{"compound": "Ca6SiO8", "space_group": "Fm-3m, no. 225", "method": "HSE", "calculated direct band gap [eV]": 4.52}
{"compound": "Nb-Pd compound NbPd2", "space_group": "Immm, no. 71", "method": "r²SCAN", "bulk modulus B [GPa]": 211}
{"compound": "spinel Li2NiMn3O8", "method": "r²SCAN", "density ρ [g cm⁻³]": 4.50, "energy relative to competing phases [meV/atom]": -22, "cohesive energy per atom [eV atom⁻¹]": 4.93}
{"compound": "monoclinic yttrium oxide", "method": "r²SCAN", "energy above hull (E_hull) [meV/atom]": 34, "cohesive energy per atom [eV atom⁻¹]": 7.19, "density ρ [g cm⁻³]": 5.45, "experiment": "density 5.41 g/cm³ (monoclinic, theoretical (X-ray) density); Y2O3 (Ia-3): cohesive energy 7.21 eV per atom (with the zero-point motion left in, extrapolated to 0 K, from enthalpies of formation and atomisation)"}